With rVV10, we obtain for Mo2SSeTe2 (Cm, No. 8) a calculated band gap E_g of 0.53 eV.
With r²SCAN+rVV10, with polar phonons by Feynman's polaron, we obtain for Hg2GeSe4 (I-4, No. 82) a m_p* (large electron polaron) of 0.097 mₑ.
With r2SCAN, we obtain for Sc4Se5 (I4/m) a minimum principal-axis plasma energy ħω_p,min of 3.18 eV, a planar-surface α_s of 64 % and a daylight transmittance at a film thickness of 200 nm of 9 %.
With r²SCAN+rVV10, we obtain for AgGe2P3 (Cc) a crystal density of 4.63 g/cm3, an E_hull (compound itself excluded from the hull) of 41 meV/atom and an E_coh per atom of 3.66 eV/atom.
With r2SCAN, we obtain for MoPt2 (Immm, No. 71) a planar-surface α_s of 34 %, a −ε′/ε″ (633 nm) of 0.00, a R at 633 nm of 60 % and a daylight transmittance at a film thickness of 10 nm of 10 %.
With HSE06, we obtain for BaMgI4 (P4/nbm, No. 125) a calculated band gap E_g of 4.49 eV.
Calculations on NiSi3P4 (I-42m, No. 121) (ε_biax = +2% in the (001) plane) with PET-MAD-S 1.6+D3(BJ) (machine-learned potential) yield a κ_l,avg (300 K) of 26.96 W/m-K, a κ_L (⊥ c, 300 K) of 28.28 W/m-K, a lattice thermal conductivity parallel to c (300 K) of 24.33 W/m-K and an average κ_L at 300 K (isotopically pure) of 27.73 W/m-K. In the lab, unstrained NiSi3P4 (I-42m) shows a thermal conductivity of 10 W/(m K) (polycrystal, 300 K, PPMS thermal transport option).
Calculations on epsilon-HfH2 (I4/mmm) with r2SCAN yield a mean atomic volume of 8.6 Å3/atom. As measured, it has a volume of 8.79 Å³/atom (diffraction).
With mBJ, we obtain for GaAl3S6 (Cm, No. 8) a calculated band gap E_g of 2.68 eV.
Calculations on NaCaLaCl6 (P3, No. 143) with r2SCAN yield a crystal density of 3.23 g/cm3, an E_hull (compound itself excluded from the hull) of 14 meV/atom and an E_coh per atom of 4.25 eV/atom.
With r²SCAN+rVV10, we obtain for Li2CaC6P (P3m1, No. 156) a minimum principal-axis plasma energy ħω_p,min of 0.42 eV, a planar-surface α_s of 60 %, a −ε′/ε″ (633 nm) of 0.00 and a R at 633 nm of 16 %.
Calculations on PdCdF6 (R-3) with PET-OMAD-S (machine-learned potential) yield a mean atomic volume of 13.7 Å3/atom. In the lab, PdCdF6 (R-3) shows a volume of 13.40 Å³/atom (diffraction).